La3Fe2O10 (C2/m) was studied in r2SCAN+U, where its log-log slope of magnetic moment versus volume equals 0.28 and its incompressibility K equals 122 GPa.
Within r2SCAN + SOC, orthorhombic CaBi₂O₄ (Imma, No. 74) is found to have a spin splitting of the valence band of 0.00 meV, a VB spin-splitting coefficient α of 0.00 eV Å, a conduction-band spin splitting of 0.00 meV and a conduction-band spin-splitting coefficient α of 0.00 eV Å.
As measured, Ho2Mo2C3 (C2/m) has a volume of 14.50 Å³/atom (diffraction). monoclinic Ho₂Mo₂C₃ (C2/m, No. 12) was studied in DFT-r2SCAN, where its cell volume per atom equals 14.6 Å3/atom.
Within DFT-r2SCAN, cubic CuAuAgIn (F4̄3m, No. 216) is found to have a calculated Eg of 0.00 eV.
Within DFT (LDA), trigonal Mg₂CdO₃ (P3̄m1, No. 164) (P = 4 GPa) is found to have a cell volume per atom of 10.0 Å3/atom.
monoclinic CuMg₂InSe₄ (Cm, No. 8) was studied in r2SCAN+rVV10, where its per-axis rms displacement of Cu atoms from equilibrium at 0 K equals 0.058 Å, its per-axis rms displacement of Mg atoms from equilibrium at 0 K equals 0.062 Å, its per-axis rms displacement of In atoms from equilibrium at 0 K equals 0.044 Å and its per-axis rms displacement of Se atoms from equilibrium at 0 K equals 0.046 Å.
Within DFT-r2SCAN, monoclinic Y₂Ta₄Zn₃N₃ (C2/c, No. 15) is found to have a DOS(EF) of 0.45 per eV per atom.
Ba₅V₃O₁₂F apatite was studied in DFT-r2SCAN, where its per-axis rms displacement of Ba atoms from equilibrium at 0 K equals 0.039 Å, its per-axis rms displacement of V atoms from equilibrium at 0 K equals 0.040 Å, its per-axis rms displacement of O atoms from equilibrium at 0 K equals 0.067 Å and its per-axis rms displacement of F atoms from equilibrium at 0 K equals 0.080 Å.
Within r2SCAN+U+rVV10, rhombohedral RbMnBrCl₂ (R3̄m, No. 166) is found to have a density-of-states mass of conduction electrons of 3.6 m_e, a CB effective density of states at room temperature of 1.7e+20 cm^-3, an energy offset of the next same-spin conduction band of 0.00 eV, a mh of 4.6 m_e, a density-of-states mass md* for holes of 9.7 m_e and a valence band effective density of states Nv at room temperature of 7.6e+20 cm^-3.
tetragonal SrZnBi₂ (I4/mmm, No. 139) was studied in r2SCAN + SOC (remark: The undoped crystal's own electrons and holes change the coefficient by 10 μV/K or more up to 10²⁰ per cm³ at 300 K, up to 10²¹ at 600 K and up to 10²¹ at 900 K, and the second set's often at heavier doping and lower temperature too. Those values, of which some even have their sign reversed, hang on the overlap, and on giving electrons and holes the same relaxation time. r2SCAN can close a real gap. HSE06 gives these bands no gap), where its undoped thermopower S at room temperature with relaxation time inversely proportional to the DOS equals 9 uV/K, its undoped thermopower S at 600 K with relaxation time inversely proportional to the DOS equals -29 uV/K and its undoped thermopower S at 900 K with relaxation time inversely proportional to the DOS equals -51 uV/K.
Within vdW-DF3-opt2, monoclinic Na₄Bi₂O (P2/m, No. 10) is found to have a cell volume per atom of 22.9 Å3/atom.
Within DFT-r2SCAN, tetragonal YCrAl₅ (P4/mmm, No. 123) is found to have an Y-site Vzz of -3.25 ×10²¹ V/m², an yttrium electric field gradient (EFG) asymmetry parameter of 0.00, a Cr-site Vzz of -1.32 ×10²¹ V/m², a chromium electric field gradient (EFG) asymmetry parameter of 0.00, an absolute value of the nuclear quadrupole coupling constant of chromium of 4.77 MHz and a highest-frequency Cr NQR line of 2.39 MHz.
Within DFT-r2SCAN, the (331) surface of cubic PdGa₂ (Fm3̄m, No. 225) is found to have a specific surface energy of 1.03 J m⁻².
monoclinic CsRbCdSn (P2₁/m, No. 11) was studied in DFT-HSE06, where its calculated Eg equals 0.58 eV.
A tellurium-for-antimony substitution in orthorhombic BaSbO₂Cl (Cmcm, No. 63) (at the defect's most favorable μ limit) was studied in r2SCAN with HSE06 band edges (remark: further charges may be stable), where its formation energy (EF = Eg/2) equals 1.12 eV.
Ca5Au4Pb (P4/mmm) was studied in SevenNet-0 (machine-learned potential), where its minimum optical phonon frequency ω_min at the Γ point (imaginary modes negative) equals 23.20 cm⁻¹.
Within DFT-r2SCAN, KTh2(PO4)3 (C2/c) is found to have a formation energy from the elements of -3.14 eV/atom.
Within r2SCAN + SOC, monoclinic SrSn₃S₄ (Pm, No. 6) is found to have a spin splitting of the valence band of 2 meV and a conduction-band spin splitting of 59 meV.
Within r2SCAN+rVV10, the Ti₂AlN(0001) (P6₃/mmc)/MnS(100) (Fm3̄m) interface is found to have a shortest nearest-neighbour distance across the interface of 2.47 Å and an interfacial dipole energy of 1.64 eV.
Within DFT-r2SCAN, tetragonal Sr₂LaPt₄Sn₃ (P4̄m2, No. 115) is found to have a real permittivity ε′ at 633 nm of -4.5 and an ε″(633 nm) of 14.
orthorhombic Re₅Co₂P₁₂ (Pnnm, No. 58) was studied in DFT-r2SCAN, where its Fermi-level DOS including spin-orbit effects equals 0.25 per eV per atom.
tetragonal SrPd₉Sb₂ (I4₁/amd, No. 141) was studied in DFT-r2SCAN, where its ⟨V_Bader⟩(Sr) equals 18.8 Å³, its ⟨V_Bader⟩(Pd) equals 18.0 Å³ and its ⟨V_Bader⟩(Sb) equals 17.4 Å³.
Measurements on C17H10FN3O2 (P-1) at ambient pressure find a volume of 10.26 Å³/atom (293 K, diffraction). triclinic C₁₇H₁₀FN₃O₂ (P1̄, No. 2) (P = 3 GPa) was studied in PET-OMat-S+D3(BJ) (machine-learned potential), where its cell volume per atom equals 8.5 Å3/atom.
glassy Se-S-Ge (21 at.% S and 8 at.% Ge, balance Se) was studied in r2SCAN with HSE06's shift (remark: a learned potential made the glass), where its optical constant n at 1550 nm equals 2.470.
Within DFT-r2SCAN, tetragonal Ag₂CdSiTe₄ (I4̄2m, No. 121) (temperature: 300) is found to have a phonon thermal conductivity along the c axis at room temperature from r2SCAN Boltzmann transport calculations of 0.87 W/mK.
Within r2SCAN+U, monoclinic Rb₃Ba₂UO₆ (C2/m, No. 12) is found to have a formation energy from the elements of -2.69 eV/atom.
N on S's site in Ag2TeS3 (Cc) (site 4a at 0.23 0.23 0.1, in the growth that favours it most) was studied in r2SCAN with HSE06 band edges (remark: further charges may be stable), where its defect formation energy at the valence band maximum (q = +2) equals 3.03 eV, its defect formation energy at the valence band maximum (q = +1) equals 3.42 eV, its defect formation energy at the valence band maximum (q = 0) equals 4.00 eV and its defect formation energy at the valence band maximum (q = -1) equals 4.53 eV.
rock-salt TlCl (+1% (110) biaxial strain) was studied in DFT-PBEsol, where its energy difference ΔE with respect to the unstrained lattice equals 0.533 meV per atom and its mean in-plane normal stress in the tension-positive convention equals 0.306 GPa.
Within DFT-r2SCAN, monoclinic Y₃ON (C2/m, No. 12) (spin-orbit: if heavy) is found to have an ω_log of 24.7 meV, a clean-limit λL (r2SCAN, SOC-corrected where applicable) of 74 nm, a ξ_clean (r²SCAN, incl. spin-orbit coupling correction, if any) of 1201 nm and a r2SCAN λ⟨ω²⟩ with spin-orbit correction where applied of 356 meV².
hexagonal Ti₆GaSn₂ (P6̄2m, No. 189) was studied in DFT-r2SCAN, where its phonon resistivity ρph perpendicular to c at room temperature equals 134.8 μΩ-cm, its ρc (phonon-limited, 300 K) equals 25.69 μΩ-cm, its λep equals 0.324 and its electron mean free path at room temperature equals 3.975 nm.
Within MS-PBEl, monoclinic MgSn₂I₆ (C2/m, No. 12) is found to have a directionally averaged hole effective mass (harmonic mean) of 1.057 m_e.
Within DFT-r2SCAN, VZn (P4/mmm) is found to have a cell volume per atom of 13.9 Å3/atom.